{"formula": "Co₂Ga₂In₃Zr₄", "sg": "P2/m, No. 10", "xc": "r²SCAN", "resistivity times mean free path along worst axis [×10⁻¹⁶ Ω m²]": 64.2}
{"formula": "Co₂GaZn", "sg": "I4/mmm, No. 139", "xc": "r²SCAN", "field gradient's asymmetry (Ga)": 0.00, "quadrupole coupling size (Ga) [MHz]": 3.74, "highest NQR line (Ga) [MHz]": 1.87}
{"formula": "Ba3MoO6", "sg": "C2/m", "case": "electrons", "xc": "r2SCAN with spin–orbit coupling", "Seebeck coefficient at 300 K (doping 1e+18 per cm³) [μV/K]": -507, "Seebeck coefficient at 300 K (doping 1e+19 per cm³) [μV/K]": -312, "Seebeck coefficient at 300 K (doping 1e+20 per cm³) [μV/K]": -152, "Seebeck coefficient at 300 K (doping 1e+21 per cm³) [μV/K]": -65}
{"formula": "Nb₃Au(100) [Pm3̄n] on a MgGeP₂(001) [I4̄2d] substrate", "xc": "r2SCAN+rVV10", "shortest distance across [Å]": 2.39, "interface dipole [eV]": -0.0284}
{"formula": "Mn4Pt2CuAu", "sg": "C222", "xc": "SevenNet-l3i5 (machine-learned potential)", "lowest optical phonon at the zone centre (negative if imaginary) [cm⁻¹]": 21.57}
{"formula": "antifluorite sodium selenide", "xc": "HSEsol", "energy of formation [eV per atom]": -1.2, "experimental value": "formation enthalpy = -342 kJ/mol (298 K, thermochemical tables)"}
{"formula": "WNi2", "sg": "Cmcm", "xc": "MACE-MPA-0 (machine-learned potential)", "volume [Å³ per atom]": 13}
{"formula": "Rb2Fe(SO4)2·6H2O", "sg": "P21/c", "xc": "r2SCAN+U", "field gradient Vzz (Rb) [×10²¹ V/m²]": -1.55, "field gradient's asymmetry (Rb)": 0.89, "quadrupole coupling size (Rb) [MHz]": 5.00, "highest NQR line (Rb) [MHz]": 2.81, "field gradient Vzz (Fe) [×10²¹ V/m²]": 17.4, "field gradient's asymmetry (Fe)": 0.25}
{"formula": "lanthanum silver oxysulfide (LaAgOS)", "sg": "P4bm, No. 100", "xc": "r²SCAN", "electrons per atom (filled shells, Ag 4d)": 9.8, "band centre from the valence band top (filled shells, Ag 4d) [eV]": -3.58, "electrons per atom (filled shells, La 5d)": 1.3, "band centre from the valence band top (filled shells, La 5d) [eV]": -2.98, "electrons per atom (filled shells, La 4f)": 0.2, "band centre from the valence band top (filled shells, La 4f) [eV]": -2.09}
{"formula": "Al₂Ga₂SSe₄Te", "sg": "Pm, No. 6", "xc": "TASK", "remark": "doubtful", "hole mass (harmonic mean over directions) [m_e]": 0.609}
{"formula": "Hg3Tl6SeS2", "sg": "C2/m", "xc": "r2SCAN+rVV10", "colour CIELAB (L*)": 72, "colour CIELAB (a*)": 1, "colour CIELAB (b*)": -9, "colour CIELAB (C*)": 9}
{"formula": "Pm-3m Sc3InN(110) on P-62m CaP(10-10)", "xc": "r2SCAN+rVV10", "shortest distance across [Å]": 2.49, "interface dipole [eV]": 0.0345}
{"formula": "Ti5PtSb3", "sg": "P63/mcm", "xc": "r²SCAN", "mean Bader charge (Ti) [e]": 1.16, "mean Bader charge (Pt) [e]": -1.44, "mean Bader charge (Sb) [e]": -1.46}
{"formula": "CrVO4-type iron phosphate", "case": "at 600 K", "xc": "r2SCAN+U", "lattice thermal conductivity (a) [W/(m K)]": 5.2, "lattice thermal conductivity (b) [W/(m K)]": 4.3, "lattice thermal conductivity (c) [W/(m K)]": 3.6}
{"formula": "Ta4Nb4Rh", "sg": "I4/mmm", "xc": "r²SCAN", "bulk modulus [GPa]": 205}
{"formula": "AlGaO2", "sg": "Cc", "xc": "r2SCAN+D3(BJ)-ATM", "mean electronic relative permittivity": 3.802, "long-wavelength refractive index (mean over directions)": 1.950}
{"formula": "CsSe₃TbZn", "sg": "Cmcm, No. 63", "case": "Ba_{Cs}, in the growth that favours it most", "xc": "r2SCAN+rVV10 with HSE06 band edges", "formation energy with Fermi level at valence band top (charge +1) [eV]": -1.05, "formation energy with Fermi level at valence band top (charge -1) [eV]": 4.25}
{"formula": "Li₃MnN₃Sr", "sg": "R3̄, No. 148", "case": "at 300 K", "xc": "r²SCAN", "lattice thermal conductivity (a) [W/(m K)]": 5.0, "lattice thermal conductivity (b) [W/(m K)]": 5.0, "lattice thermal conductivity (c) [W/(m K)]": 3.9}
{"formula": "BaCsHfO₆Ta", "sg": "Cmcm, No. 63", "xc": "r²SCAN", "energy of formation [eV per atom]": -3.2}
{"formula": "Au₆PdZn₂", "sg": "C2/m, No. 12", "xc": "r²SCAN", "states at Fermi level with spin-orbit coupling [per eV per atom]": 0.31}
{"formula": "Rb2SrZrSe4", "sg": "P2/m", "xc": "r2SCAN+rVV10", "distance to the next valence band [eV]": 0.20}
{"formula": "potassium gallium hydride (KGaH₄)", "sg": "Pnma, No. 62", "case": "Sn_{Ga}, in equilibrium with the phases into which the crystal would decompose", "xc": "r2SCAN with HSE06 band edges", "remark": "further charges may be stable", "formation energy with Fermi level at valence band top (charge +1) [eV]": -1.84, "formation energy with Fermi level at valence band top (charge 0) [eV]": 2.20, "formation energy with Fermi level at valence band top (charge -1) [eV]": 6.15}
{"formula": "Sr2PdCmO6", "sg": "P21/c", "xc": "r²SCAN", "energy of formation [eV per atom]": -2.3}
{"formula": "C₁₄H₁₄O₃P₂S", "sg": "P1̄, No. 2", "xc": "r2SCAN+rVV10", "energy of formation [eV per atom]": -0.3}
{"formula": "potassium dimolybdate (K₂Mo₂O₇)", "sg": "P1̄, No. 2", "case": "at 300 K", "xc": "r²SCAN", "lattice thermal conductivity [W/(m K)]": 0.92, "isotopically pure lattice thermal conductivity [W/(m K)]": 0.92, "lattice thermal conductivity in 100 nm grains [W/(m K)]": 0.86, "lattice thermal diffusivity [mm²/s]": 0.46, "isochoric heat capacity [MJ/(m³ K)]": 1.99, "heat capacity weighted anharmonic linewidth percent of frequency": 5.4}
{"formula": "CaNi₄Sn", "sg": "F4̄3m, No. 216", "xc": "r²SCAN", "states at the Fermi level per eV per atom of its element (Ca 3d)": 0.16, "states at the Fermi level per eV per atom of its element (Ni 3d)": 0.88, "states at the Fermi level per eV per atom of its element (Sn 5s)": 0.062, "states at the Fermi level per eV per atom of its element (Sn 5p)": 0.45}
{"formula": "FeK₂O₃", "sg": "C2/c, No. 15", "xc": "HSE", "computed band gap [eV]": 2.2}
{"formula": "Nb2IrPt5", "sg": "I4/mmm", "case": "-3% uniaxial strain along [100], other dimensions held", "xc": "r²SCAN", "lowest optical phonon at the zone centre (negative if imaginary) [cm⁻¹]": 65.71}
{"formula": "Co₅NbSc₂Si₂", "sg": "P4/mbm, No. 127", "xc": "r²SCAN", "field gradient Vzz (Sc) [×10²¹ V/m²]": -1.68, "field gradient's asymmetry (Sc)": 0.59, "quadrupole coupling size (Sc) [MHz]": 8.93, "highest NQR line (Sc) [MHz]": 1.84, "field gradient Vzz (Nb) [×10²¹ V/m²]": -5.51, "field gradient's asymmetry (Nb)": 0.00}
{"formula": "Ca₃Ga₃S₁₆Sc₈", "sg": "R3̄m, No. 166", "case": "(0001) facet", "xc": "r2SCAN+rVV10", "surface energy [J/m²]": 0.2}
{"formula": "Ga₂Na₈O₇", "sg": "P2₁/c, No. 14", "case": "N_{O}, site 4e at 0.4 0.7 0.72", "xc": "r2SCAN with HSE06 band edges", "unpaired electrons (charge +2)": 1, "unpaired electrons (charge +1)": 0.00, "unpaired electrons (charge 0)": 1, "unpaired electrons (charge -1)": 0.00}
{"formula": "Pt₃Rh₂Ru", "sg": "P2₁/m, No. 11", "xc": "r²SCAN", "electrons per atom (filled shells, Ru 4d)": 7.1, "band centre from the Fermi level (filled shells, Ru 4d) [eV]": -3.03, "electrons per atom (filled shells, Rh 4d)": 8.2, "band centre from the Fermi level (filled shells, Rh 4d) [eV]": -2.97, "electrons per atom (filled shells, Pt 5d)": 8.8, "band centre from the Fermi level (filled shells, Pt 5d) [eV]": -3.95}